First-principles data

At the r²SCAN level, AlPO₄ in #82 shows an atomic volume of 15.4 Å³ per atom. Experiment gives AlPO4 (I-4) a volume of 12.94 Å³/atom (diffraction).
According to LDA, HfSeHI in #8 has an atomic volume of 19.2 Å³ per atom.
According to r²SCAN+rVV10, YSc₃Pt₄Sb₄ in #215 has an atomic volume of 21.8 Å³ per atom.
At the r²SCAN+rVV10 level, TaSeAt in F-43m shows an atomic volume of 27.4 Å³ per atom.
According to HSE, Pt₄Cd₃Al in #69 has an atomic volume of 16.4 Å³ per atom.
According to r²SCAN+rVV10, Sr₅MoN₅ in #12 has an atomic volume of 22.2 Å³ per atom.
At the HSE level, Be₂HgZnSeTe₃ in #25 shows an atomic volume of 25.5 Å³ per atom.
At the r²SCAN level, alpha-quartz SiO₂ in #154 shows an atomic volume of 12.6 Å³ per atom. As measured, it has a volume of 12.55 Å³/atom (diffraction).
At the r²SCAN level, GeSi₇ in #8 shows an atomic volume of 20.4 Å³ per atom.
At the r²SCAN+D3(BJ) level, In₃GaSbAs₃ in #38 shows an atomic volume of 28.1 Å³ per atom.
At the r²SCAN level, Ni₂AuSe₄ in #2 shows an atomic volume of 21.8 Å³ per atom.
According to r²SCAN+rVV10, La₅C₂I₉ in #2 has an atomic volume of 35.6 Å³ per atom.